Compound & Space group & System & Functional & Remark & Result & observed \\
\hline
trigonal Ca2BaP2 & P-3m1 & - & diffusion Monte Carlo on cohesion (with LDA's fixed nodes) & - & DMC atomization energy per atom 3.82 eV atom⁻¹ & - \\
tetragonal Ni6MnNb & P4/mmm & - & r2SCAN meta-GGA & - & μ_Nb -0.06 Bohr magnetons; μ_Mn 3.76 Bohr magnetons & - \\
tetragonal PtPd3Sr2As4 & P-4m2 & - & r2SCAN meta-GGA & - & ε_2^inter(0.5 eV) 76; ε_2^inter(0.75 eV) 43; ε_2^inter(1 eV) 31; ε_2^inter(1.25 eV) 29; ε_2^inter(1.5 eV) 19; ε_2^inter(2 eV) 8.5 & - \\
hexagonal Al3Ti4 & P6/mmm & - & PET-MAD-S 1.6 (machine-learned potential) & - & wavenumber of the lowest-lying optical phonon at the Brillouin zone centre (negative if imaginary) 154.6 cm-1 & - \\
rhombohedral AlY3O6 & R3 & - & WC & - & computed smallest valence-to-conduction band gap at the same k-point 4.662 eV & - \\
HfTiCl6 & P-31m & - & EV93 & doubtful: the k-mesh, or the interpolation on it, may be too coarse & DOS spin polarization near E_F 63.14 %; maximum spin magnetic moment on a single atom 0.549 Bohr magnetons & - \\
rhombohedral Zn5Se4S & R3m & - & HSE06+D3 & - & mean atomic volume 22 Å³/atom & - \\
orthorhombic tin(II) tungstate & Ama2 & - & r2SCANh & without LO-TO splitting & highest-frequency Γ mode without LO–TO splitting 916 cm-1 & SnWO4 (Pnna): highest zone-centre phonon 778 cm⁻¹ (powder, micro-Raman spectroscopy) \\
(11-1) monoclinic C2H4O6P2Sn2 surface & P2_1/c & terminated by Sn (out of SnC) over O, O, half a layer of O, P, HO, Sn, H, H2PO2, C (out of SnC) and C, from the bulk band edges & r2SCAN+rVV10 & - & E_vac − E_VBM 6.5 eV & - \\
CsSr2GaO4 & Cmcm & - & r2SCAN meta-GGA & - & mean atomic volume 18 Å³/atom & - \\
VW8 & I4/mmm & - & r2SCAN meta-GGA & - & plasma energy 6.75 eV; square root of the mean-square Fermi velocity 8.71 ×10⁵ m/s; electrical resistivity times electron MFP 9.90 ×10⁻¹⁶ Ω m²; minimum plasma frequency 6.69 eV; maximum plasma energy ħω_p 6.87 eV; product of resistivity and electron mean free path along the most favourable axis 9.52 ×10⁻¹⁶ Ω m² & - \\
orthorhombic NpAgCsCl6 & Imma & 237Np Mössbauer spectroscopy & r2SCAN meta-GGA & - & Np isomer shift δ (vs. NpAl2) -3 mm/s & - \\
Ca2Rh3IrSn4 & P-4m2 & - & r2SCAN meta-GGA & - & plasma energy 3.71 eV; square root of the mean-square Fermi velocity 4.86 ×10⁵ m/s; electrical resistivity times electron MFP 18.7 ×10⁻¹⁶ Ω m²; minimum plasma frequency 2.49 eV; maximum plasma energy ħω_p 4.19 eV; product of resistivity and electron mean free path along the most favourable axis 14.6 ×10⁻¹⁶ Ω m² & - \\
Ti3PtC & Imma & - & r2SCAN meta-GGA & - & stiffness matrix element C11 346 GPa; stiffness matrix element C12 86.7 GPa; stiffness matrix element C13 139 GPa; stiffness matrix element C22 359 GPa; stiffness matrix element C23 118 GPa; stiffness matrix element C33 352 GPa & - \\
monoclinic CoZr3Si3 & C2/m & - & r2SCAN meta-GGA & - & density ρ 6.00 g/cm3; formation energy with respect to competing phases -2 meV atom⁻¹; E_coh 6.04 eV atom⁻¹; total density of states (TDOS) at E_F 0.37 per eV per atom & - \\
LiMnO(PO4) & P-1 & - & r2SCAN+U & - & stiffness matrix element C11 226 GPa; stiffness matrix element C12 60.8 GPa; stiffness matrix element C13 60.8 GPa; stiffness matrix element C22 230 GPa; stiffness matrix element C23 77.7 GPa; stiffness matrix element C33 251 GPa & - \\